DFT results

With GGA-PBEsol, we obtain for RbAuCl4 (P21/c, No. 14) (on the lattice of KAuCl4) (remark: doubtful) a hole mass (harmonic mean over directions) of 2.543 m_e.

Calculations on 2H-ZnS (+1.2% shear strain between [1-100] and [11-20]) with GGA-PBEsol yield a hole mass (harmonic mean over directions) of 0.463 m_e, an energy relative to the unstrained cell of 0.280 meV/atom and a shear stress of 0.401 GPa. Experiment gives unstrained ZnS (P63mc) a hole mass of 1.4 m_e (along c, top).

With HSE, we obtain for Cd3Zn2Sn (P4/mmm, No. 123) (remark: doubtful) a density of states within about 0.2 eV of the Fermi level of 0.269 states/eV per atom.

With r²SCAN + spin-orbit coupling, we obtain for Cs2LiMn(CN)6 (Fm-3m, No. 225) an orbital moments (spins along c, Mn) of -0.001 μB and an orbital moments (spins along a, Mn) of 0.017 μB.

With r²SCAN, we obtain for Li2SrGeSe4 (I-42m, No. 121) a quadrupole coupling size (Sr) of 7.02 MHz, a highest NQR line (Sr) of 1.17 MHz, a field gradient Vzz (Ge) of 0.55 ×10²¹ V/m², a field gradient's asymmetry (Ge) of 0.00, a quadrupole coupling size (Ge) of 2.61 MHz and a highest NQR line (Ge) of 0.435 MHz.

Calculations on PbCdSn2S4 (C2/m, No. 12) with r²SCAN yield an energy of formation of -0.56 eV per atom.

Calculations on Eu/GaP(001) with r²SCAN with HSE06 band edges (remark: this method failed a lab check: a barrier's change between two contacts on one III–V crystal; this method failed a lab check: a barrier's change between two nitrides or other such compounds on Si or Ge) yield an electron barrier of 0.944 eV and a hole barrier of 1.29 eV.

With r²SCAN, we obtain for BaCaZn2Ge2 (P-3m1) (remark: metallic, and in good metals electrons carry most of the heat) a bulk over shear modulus of 1.31, a longitudinal sound speed of 4.44 km/s, a transverse sound speed of 2.73 km/s, a mean sound speed of 3.01 km/s, a Debye temperature of 309 K and a minimum lattice thermal conductivity of 0.65 W/(m K).

Calculations on YSc2AgN (P4/mmm, No. 123) with r²SCAN yield a log moment slope with log volume of 0.22.

With r²SCAN, we obtain for V2FeNi6 (C2/m, No. 12) a field gradient Vzz (V) of 0.44 ×10²¹ V/m², a field gradient's asymmetry (V) of 0.39, a quadrupole coupling size (V) of 0.549 MHz, a highest NQR line (V) of 0.116 MHz, a field gradient Vzz (Fe) of 0.96 ×10²¹ V/m² and a field gradient's asymmetry (Fe) of 0.67.

Calculations on wurtzite BeO (P63mc, No. 186) (at 4 GPa) with HSE06+BSE yield a binding energy of the lowest direct exciton of 0.672 eV, an energy of the lowest bright exciton of 9.051 eV and a refractive index at 589 nm with excitons of 1.790. In experiments on BeO (hexagonal, P63mc) at ambient pressure, the refractive index is 1.72 (at 589 nm). In experiments on BeO (wurtzite, P63mc) at ambient pressure, the exciton binding energy is 175 meV.

Calculations on InGaZnO4 (R3m, No. 160) with GGA-PBEsol (remark: doubtful) yield a mean electronic relative permittivity of 4.627 and a long-wavelength refractive index (mean over directions) of 2.151. In experiments on InGaZnO4 (phase not stated), the electronic permittivity is 3.6.

With r²SCAN+rVV10, we obtain for K3NdP2S8 (P21/c, No. 14) a nearest neighbours (P–S) of 2.00 Å, a nearest neighbours (Nd–S) of 2.86 Å and a nearest neighbours (K–S) of 3.12 Å.

With r²SCAN, we obtain for Zr4TaRu5 (P4/mmm, No. 123) an interband ε2 (3 eV) of 21 and an interband ε2 (5 eV) of 14.

Calculations on rutile SnO2 (P42/mnm, No. 136) with revPBE yield an isotropic shear modulus of 82.3 GPa, an isotropic Young's modulus of 211 GPa, an isotropic Poisson's ratio of 0.281, an elastic constant C11 of 198 GPa, an elastic constant C12 of 127 GPa and an elastic constant C13 of 120 GPa. In experiments on it, the shear modulus is 101.7 GPa, the Young's modulus is 262 GPa (single crystal, Voigt-Reuss-Hill average of ultrasonic elastic constants), the Poisson's ratio is 0.29 (298 K), the C11 is 261.7 GPa (cassiterite (rutile structure), 298 K), the C12 is 177.2 GPa (single crystal) and the C13 is 155.5 GPa (cassiterite (rutile structure), 298 K).

With r²SCAN, we obtain for the (101) facet of La16Ni8O33 (I-4, No. 82) (terminated by Ni4O4 over O and O and, on the other side, terminated by O over 3 O, O and La) a mean surface energy of 1.08 J/m² and a mean tensile surface stress averaged over directions of 0.7 N/m.

With LDA, we obtain for Pb5S4Se (C2/m, No. 12) a lowest optical phonon at the zone centre (negative if imaginary) of 42.51 cm⁻¹.

With r²SCAN, we obtain for CaZn10In (Pmmm, No. 47) a states at the Fermi level per eV per atom of its element (Ca 3d) of 0.63, a states at the Fermi level per eV per atom of its element (Zn 3d) of 0.007, a states at the Fermi level per eV per atom of its element (In 5s) of 0.13 and a states at the Fermi level per eV per atom of its element (In 5p) of 0.33.

With an independent-particle absorption spectrum (r²SCAN, shifted to HSE06's gap), we obtain for Y2Hf2O5S2 (I4/mmm, No. 139) a calculated height of the onset of absorption above the band gap of 0.23 eV, a birefringence at 589 nm of 0.006 and a refractive index at 589 nm of 2.24.

With r²SCAN, we obtain for Sr6In5Al (Cmmm, No. 65) a width of hyperbolic range of 0.00 eV and a mean interband ε2 from 800 to 2500 nm of 15.

With r²SCAN, we obtain for ScAlN2 (I41/amd, No. 141) (-4.5% biaxial strain in the (110) plane) a lowest optical phonon at the zone centre (negative if imaginary) of -48.42 cm⁻¹.

With r²SCAN, we obtain for La6P4TeSe (C2/m) an energy of formation of -1.95 eV per atom.

Calculations on La2Ir3Pd2B4 (Fmmm, No. 69) with r²SCAN yield a permittivity at 633 nm (ε1) of 3.0 and a permittivity at 633 nm (ε2) of 15.

With r²SCAN+rVV10, we obtain for CsTbMgTe3 (Cmcm, No. 63) a nearest neighbours (Mg–Te) of 2.75 Å, a nearest neighbours (Tb–Te) of 3.12 Å and a nearest neighbours (Cs–Te) of 3.81 Å.

With HSE, we obtain for KCe(SO4)2·H2O (P21/c, No. 14) a calculated least direct gap of 4.79 eV.

Calculations on the Al0.875Ga0.125As0.625P0.375/GaAs heterojunction grown on GaAs(110) with HSE06 + spin-orbit coupling yield an electron barrier from the first layer into the second of -0.042 eV, a hole barrier from the first layer into the second of -0.631 eV, a calculated first layer's gap of 1.978 eV and a calculated second layer's gap of 1.304 eV.

With r²SCAN, we obtain for BaB2Se6 (Cmce, No. 64) (remark: without LO-TO splitting) a top optical phonon of 645 cm⁻¹.

With r²SCAN+rVV10, we obtain for K2NaAgAl4S8 (P-1, No. 2) an energy of formation of -1.31 eV per atom.

With PBEsol+DMFT at 600 K with a fixed double counting, paramagnetic, we obtain for Mn17Fe12 (I-43m, No. 217) a paramagnet's gap by DMFT of 0.0 eV, a largest instantaneous local moment along one axis by DMFT of 3.76 μB and a paramagnet's largest lasting local moment along one axis by DMFT of 3.61 μB.

Calculations on Ta3CSe3 (R-3) with r²SCAN+rVV10 yield a resistivity times mean free path along worst axis of 56.1 ×10⁻¹⁶ Ω m².

Calculations on AuInTe2 (I-42m) with r²SCAN yield a static permittivity of 10.5.

With r²SCAN, we obtain for Sr2MnAlS5 (P1, No. 1) an electron density of states mass of 3.2 m_e, an effective density of conduction states at 300 K of 1.4e+20 per cm³, a distance to the next conduction band of its spin of 0.00 eV, a hole mass of 17 m_e, a hole density of states mass of 8.5 m_e and an effective density of valence states at 300 K of 6.2e+20 per cm³.